1. intermetallic Ti2NbMn3 in P4/mmm, #123, neutral Nb-on-Mn antisite defect (next to 8 Ti), supercell of 24 atoms: PBEsol+DMFT long-time d-shell moment in the paramagnet (maximum over sites) 1.679 μB, maximum short-time (τ = 0) d-shell moment 2.532 μB
2. sodium molybdenum thallium fluoride (NaMoTl2F6) in Fm-3m, #225, biaxial ε∥ = +2%, (111) plane: DFT-PBEsol mean atomic volume 16 Å³ per atom [measured: unstrained NaMoTl2F6 (Fm-3m): volume = 16.17 Å³/atom (diffraction)]
3. CaCu2As2 in P-3m1, on the lattice of CaMn2As2: DFT-PBEsol lowest zone-center optical phonon frequency (negative if imaginary) 87.05 1/cm
4. sodium gallium bromide (NaGaBr2) in P4/mmm, #123: r2SCAN+rVV10 shifted to the HSE06 gap calculated excess of the optical onset over the energy gap 0.07 eV, threshold energy for direct absorption of 10 per micrometer 2.90 eV, linear absorption coefficient (direct transitions, 589 nm) 2.0 per μm, ideal PCE at 0.5 μm absorber thickness (direct transitions only) 23.1 %
5. strontium rhodium tin oxide (Sr2RhSnO6) in P2_1/c, #14: hybrid DFT (HSE06) largest magnitude of the magnetisation integrated over one Rh-centred atomic sphere 0.58 μB
6. tin telluride (Sn3Te4) in R-3m, #166, (01-12) slab, outermost layer Sn, subsurface 2 Te: r2SCAN+rVV10 work function 4.6 eV
7. RhPdO2 in R-3m, -2.4% uniaxial strain along [0001]: DFT-PBEsol DOS within ~0.2 eV of EF 0.163 states/eV per atom, avg. Fermi velocity vF 5.409 10⁵ m/s, strain energy per atom 6.244 meV per atom, σ (uniaxial, tension positive) -6.940 GPa
8. intermetallic ZrIr3 in P6_3/mmc, #194: DFT (r2SCAN) plasma frequency 5.36 eV, RMS Fermi velocity 5.28 ×10⁵ m/s, resistivity–mean free path product (ρλ) 9.81 ×10⁻¹⁶ Ω m², minimum plasma energy ħω_p 5.21 eV, largest intraband plasma frequency 5.64 eV, figure of merit ρλ along the optimal transport axis 8.81 ×10⁻¹⁶ Ω m²
9. BeB7As7Te in Pmm2, #25: hybrid DFT (HSE06) calculated Eg (direct) 0.69 eV, mass per unit volume 5.28 g/cm3, energy above the lowest-energy combination of other phases 123 meV per atom
10. intermetallic V2Ni3Pd in Pmm2, #25: DFT (LDA) (remark: doubtful: it includes the strain energy of another functional's geometry) formation energy from the elements -0.3 eV/atom
11. titanium platinum gallium antimonide (Ti2Pt2GaSb) in I-42d, #122: DFT (r2SCAN) bandgap pressure coefficient αP 5.7 meV/GPa, calculated volume deformation potential of the band gap aV -0.87 eV, calculated rate of change of the minimum vertical gap with the natural logarithm of volume -0.87 eV, bulk modulus under hydrostatic loading 152 GPa
12. cesium silver hafnium telluride (CsAgHfTe3) in P2_1/m, #11, N on the Te site, 2e site at (0.53, 0.25, 0.87), most favorable growth conditions for the defect: r2SCAN+rVV10 with HSE06 band edges formation energy in the 0 charge state with the Fermi level at the valence band maximum 1.13 eV, formation energy in the -1 charge state with the Fermi level at the valence band maximum 1.16 eV
13. ordered Mg0.25Zn0.75S in I-42m, #121, H interstitial: hybrid DFT (HSE06) transition level ε(+1/-1) measured from the VBM 2.30 eV, transition level ε(+1/-1) measured down from the CBM 1.31 eV
14. intermetallic IrAuSn2 in P-3m1, #164: PBEsol+SOC Tc assuming an effective Coulomb repulsion μ* of 0.10 0.91 K, Tc assuming an effective Coulomb repulsion μ* of 0.16 0.24 K
15. barium hexafluoroarsenate (Ba(AsF6)2) in P-1, #2: r2SCAN+rVV10 elastic stiffness constant C44 18.2 GPa, elastic stiffness constant C55 13.3 GPa, elastic stiffness constant C66 18.2 GPa, elastic stiffness constant C14 -3.7 GPa, elastic stiffness constant C15 5.0 GPa, elastic stiffness constant C16 -5.4 GPa
16. intermetallic Mg2NiCu in P4/mmm, #123: DFT (r2SCAN) mean atomic volume 14 Å³ per atom
17. C18H6Ca3O12 in R-3, #148: r2SCAN+rVV10 H 1s orbital occupancy per atom 0.7, mean energy of the filled hydrogen 1s states measured from the valence band edge -5.05 eV, C 2p orbital occupancy per atom 2.5, mean energy of the filled carbon 2p states measured from the valence band edge -4.45 eV, O 2p orbital occupancy per atom 4.8, mean energy of the filled oxygen 2p states measured from the valence band edge -2.64 eV
18. AmKAsS4 in P2_1/m, #11: r2SCAN+rVV10 energy above the convex hull 78 meV per atom, atomization energy per atom 3.81 eV/atom, mass per unit volume 4.46 g/cm3, formation enthalpy with spin-orbit coupling -1.093 eV/atom
19. Ba2PdF6(100) covered by ScPt3(100): r2SCAN+rVV10 (remark: this method failed a lab check: work of separation) interfacial work of separation 1.45 J/m^2
20. a-Ga2O3, Cl interstitial, site-averaged: hybrid DFT (HSE06) (remark: this method missed its lab check; a learned potential made the glass; only 1 of 6 sites gave a value) vertical (Franck–Condon) 0 → +1 transition level above the VBM -0.35 eV, unrelaxed charge transition level, energy below E_CBM, 0 → +1 in the 0 geometry 4.22 eV, vertical (Franck–Condon) -1 → 0 transition level above the VBM 0.14 eV, unrelaxed charge transition level, energy below E_CBM, -1 → 0 in the -1 geometry 3.73 eV
21. Ba3Gd4O9 in R32, (0001) surface, ending in Gd over 3 O: DFT (r2SCAN) bulk CBM minus lowest unoccupied surface-state energy 2.20 eV, average surface stress (fxx + fyy)/2 (positive in tension) -1.7 N/m
22. lithium samarium iridium oxide (LiSm2IrO6) in P2_1/c, #14: DFT (r2SCAN) θCW without 4f moments 4.2 K
23. PdAlO2 in R-3m: DFT (r2SCAN) modulus of rigidity 103 GPa, E 265 GPa
24. SrGeP2O8 in C2/c, neutral P interstitial, 48-atom cell: DFT-PBEsol net spin magnetization integrated over the cell 1 μB, maximum local spin moment 0.160 μB
25. hexagonal β-CuCNS, Ni on the Cu site, 1 out of 8: PBEsol+U calculated widest band gap in the vicinity of the Fermi level 1.355 eV, calculated energy separation between the highest filled and lowest empty states 0.000 eV [measured: undoped CuCNS (P63mc): band gap = 3.6 eV]
26. Tb2MgNi6Al8Si in Cmmm: DFT-PBEsol incompressibility 126 GPa
27. Cu2ZnSiTe4(001) covered by cubic niobium nitride (100): r2SCAN+rVV10 shortest film–substrate distance 1.96 Å, dipole-induced potential shift at the interface -0.60 eV
28. hafnium titanium zinc nitride (Hf2TiZnN) in P4/mmm, #123: DFT (r2SCAN) ε2 at 0.5 eV excluding the intraband (Drude) term 20, ε2 at 0.75 eV excluding the intraband (Drude) term 32, ε2 at 1 eV excluding the intraband (Drude) term 23, ε2 at 1.25 eV excluding the intraband (Drude) term 20, ε2 at 1.5 eV excluding the intraband (Drude) term 20, ε2 at 2 eV excluding the intraband (Drude) term 19
29. barium rhodium iridium oxide (Ba3Rh2IrO9) in R-3m, #166: DFT (r2SCAN) density of states at the Fermi level with spin-orbit coupling 0.41 per eV per atom
30. wadeite (ZrK2Si3O9), K vacancy, growth conditions most conducive to defect formation: r2SCAN with HSE06 band edges (remark: further charges may be stable) formation energy in the +1 charge state with the Fermi level at the valence band maximum 2.40 eV, formation energy in the 0 charge state with the Fermi level at the valence band maximum 1.94 eV, formation energy in the -1 charge state with the Fermi level at the valence band maximum 3.46 eV
31. SnCd3S3Te in R3m, #160, at the lattice parameters of Cd3ZnS3Te: GW (G0W0 from r2SCAN) calculated band gap 1.6 eV
32. iron(III) tantalate (FeTaO4) in C2/m, #12: r2SCAN+U mass per unit volume 6.51 g/cm3, energy above the lowest-energy combination of other phases 10 meV per atom